{"formula": "TlTiF5", "sg": "Imma", "xc": "r2SCAN", "calculated least direct gap [eV]": 3.34, "calculated band gap with spin-orbit coupling [eV]": 3.30}
{"formula": "rhombohedral CsKPdH2", "sg": "R3m", "xc": "PET-OMat-S (machine-learned potential)", "lowest optical phonon at the zone centre (negative if imaginary) [cm⁻¹]": 58.90}
{"formula": "orthorhombic SrCaAl4O8", "sg": "Imm2", "xc": "r2SCAN", "electron Frohlich coupling": 2.95, "electron polaron binding [meV]": 157, "electron polaron mass [m_e]": 0.78, "hole Frohlich coupling": 9.61, "mean longitudinal polar phonon [meV]": 51}
{"formula": "Mg2RhSi2", "sg": "C2/m", "xc": "r2SCAN", "interband ε2 (3 eV)": 17, "interband ε2 (5 eV)": 7.2}
{"formula": "orthorhombic Y2BiOsO8", "sg": "Cmmm", "xc": "r2SCAN", "sizes of spin moments (with spin-orbit coupling, Os) [μB]": 0.32, "net spin moment (with spin-orbit coupling) [μB per formula unit]": 0.65}
{"formula": "Pm-3m LaSn3(100) on Pna21 CdP2(100)", "xc": "r²SCAN+rVV10", "shortest distance across [Å]": 2.68, "interface dipole [eV]": -0.55}
{"formula": "Al2(CN2)3", "sg": "R-3c", "case": "interstitial Al", "xc": "r²SCAN with HSE06 band edges", "unpaired electrons (charge +3)": 0.00, "unpaired electrons (charge +2)": 1, "unpaired electrons (charge +1)": 0.00, "unpaired electrons (charge -1)": 0.00, "unpaired electrons (charge -3)": 0.00}
{"formula": "hexagonal VW2CN2 (11-20)", "sg": "P-6m2", "case": "4.3 Å film", "xc": "HSE06", "remark": "doubtful: it includes the strain energy of another functional's geometry", "surface energy [J/m2]": 3.64}
{"formula": "Ca2Ta2O7", "sg": "Cmc21", "xc": "HSE06", "electronic permittivity": 3.92, "refractive index": 1.98, "birefringence": 0.054, "reflectance below the gap": 0.108, "electronic polarisability [Å³ per formula unit]": 17.0}
{"formula": "orthorhombic HfZr2Bi3", "sg": "Cmcm", "xc": "r²SCAN+rVV10", "mean Bader basin volume (Hf) [Å³]": 19.4, "mean Bader basin volume (Zr) [Å³]": 17.6, "mean Bader basin volume (Bi) [Å³]": 31.3}
{"formula": "tetragonal BaMn2Bi2", "sg": "I4/mmm", "expt.": "ordered moment 3.83 μB (ThCr2Si2-type, single crystal, for Mn, 4 K, single-crystal neutron diffraction)", "xc": "r²SCAN+rVV10", "largest spin moment within a sphere [μB]": 4.25}
{"formula": "orthorhombic Sc6Zn4CdSi", "sg": "Cmmm", "xc": "r2SCAN", "energy of formation [eV/atom]": -0.45}
{"formula": "hexagonal Nb2Mn3Ru", "sg": "P6_3/mmc", "xc": "r2SCAN", "log moment slope with log volume": 1.44, "hydrostatic bulk modulus [GPa]": 157}
{"formula": "Sr2Pt3ZnGe4", "sg": "P-4m2", "xc": "r2SCAN", "electrons per atom (filled shells, Pt 5d)": 9.1, "band centre from the Fermi level (filled shells, Pt 5d) [eV]": -3.72, "electrons per atom (filled shells, Zn 3d)": 10, "band centre from the Fermi level (filled shells, Zn 3d) [eV]": -7.56, "electrons per atom (filled shells, Ge 4s)": 1.6, "band centre from the Fermi level (filled shells, Ge 4s) [eV]": -8.87}
{"formula": "RbPuO3Cl", "sg": "P21/m", "xc": "r²SCAN+U", "sizes of spin moments (with spin-orbit coupling, Pu) [μB]": 1.53, "net spin moment (with spin-orbit coupling) [μB per formula unit]": 1.85}
{"formula": "orthorhombic Cd2GaF7", "sg": "Pnma", "case": "start: r²SCAN, carriers: electrons", "xc": "G₀W₀@r²SCAN, with spin-orbit coupling where it matters, at 300 K", "density-of-states mass of the electrons by G0W0 [mₑ]": 0.42}
{"formula": "rhombohedral InAl3AsSb3", "sg": "R3m", "xc": "LAK", "mean electron mass [m_e]": 0.11}
{"formula": "massicot (PbO)", "case": "S_O, in the growth that favours it most", "xc": "r²SCAN+rVV10 with HSE06 band edges", "remark": "further charges may be stable", "formation energy with Fermi level in mid gap [eV]": 1.06}
{"formula": "ZnGeAs2(100) deposited on AlInAs2(001) [zincblende (100)], fit 3", "xc": "r²SCAN+rVV10", "shortest distance across [Å]": 2.43}
{"formula": "rhombohedral Hf3Ta7C6", "sg": "R-3m", "xc": "r2SCAN", "shear modulus [GPa]": 168, "Young's modulus [GPa]": 413}
{"formula": "tetragonal ThMn2Ge2", "sg": "I4/mmm", "xc": "r2SCAN", "nearest neighbours (Mn–Ge) [Å]": 2.53, "nearest neighbours (Th–Ge) [Å]": 3.19}
{"formula": "Sc2Hg2O", "sg": "Fd-3m", "case": "element: Sc", "xc": "PBEsol", "field gradient Vzz at Sc [10²¹ V/m²]": -11.41, "asymmetry η of the gradient at Sc": 0.00, "quadrupole coupling of ⁴⁵Sc [MHz]": 60.72, "frequency of ⁴⁵Sc's highest NQR line [MHz]": 13.01}
{"formula": "Ni4AlSi2", "sg": "P21/m", "xc": "r2SCAN", "field gradient Vzz (Al) [×10²¹ V/m²]": 3.22, "field gradient's asymmetry (Al)": 0.09, "quadrupole coupling size (Al) [MHz]": 11.4, "highest NQR line (Al) [MHz]": 3.42}
{"formula": "tetragonal ScNiAs2", "sg": "I4/mmm", "xc": "r2SCAN", "electrons per atom (filled shells, Sc 3d)": 1.9, "band centre from the Fermi level (filled shells, Sc 3d) [eV]": -2.63, "electrons per atom (filled shells, Ni 3d)": 8.8, "band centre from the Fermi level (filled shells, Ni 3d) [eV]": -2.46, "electrons per atom (filled shells, As 4s)": 1.7, "band centre from the Fermi level (filled shells, As 4s) [eV]": -11.51}
{"formula": "MgNi6In5", "sg": "Immm", "xc": "r2SCAN", "interband ε2 (3 eV)": 8.2, "interband ε2 (5 eV)": 13}
{"formula": "rutile RuO2", "expt.": "a = 4.51, c = 3.11 Å (tetragonal), density 7 g/cm³", "xc": "r2SCAN", "lattice constant a [Å]": 4.480, "lattice constant c [Å]": 3.107, "density [g/cm³]": 7.088, "mean distance to the nearest neighbour [Å]": 1.934}
{"formula": "orthorhombic Sc2Se3", "sg": "Fddd", "xc": "HSE06 + spin-orbit coupling", "undoped conductivity over relaxation time (600 K) [×10¹⁸ per Ω m s]": 2.3e-05, "undoped conductivity over relaxation time (900 K) [×10¹⁸ per Ω m s]": 0.0029}
{"formula": "tetragonal VFeNiGa", "sg": "I-4m2", "xc": "r2SCAN", "permittivity at 633 nm (ε1)": 7.0, "permittivity at 633 nm (ε2)": 29}
{"formula": "orthorhombic CoNiGa2", "sg": "Cmcm", "xc": "r2SCAN", "reflectance (450 nm) [%]": 44, "reflectance (550 nm) [%]": 42, "reflectance (633 nm) [%]": 42, "reflectance (650 nm) [%]": 44}
{"formula": "orthorhombic Mn3PdPt4", "sg": "Cmmm", "xc": "r²SCAN + spin-orbit coupling", "orbital moments (spins along c, Pd) [μB]": 0.005}
{"formula": "monoclinic Ca2Au2Zn3", "sg": "C2/m", "xc": "r2SCAN", "states at the Fermi level [per eV per atom]": 0.41}
{"formula": "ScMgAgAl", "sg": "F-43m", "xc": "r2SCAN", "remark": "metallic, and in good metals electrons carry most of the heat", "bulk over shear modulus": 2.06, "longitudinal sound speed [km/s]": 5.27, "transverse sound speed [km/s]": 2.86, "mean sound speed [km/s]": 3.19, "Debye temperature [K]": 357, "minimum lattice thermal conductivity [W/(m K)]": 0.86}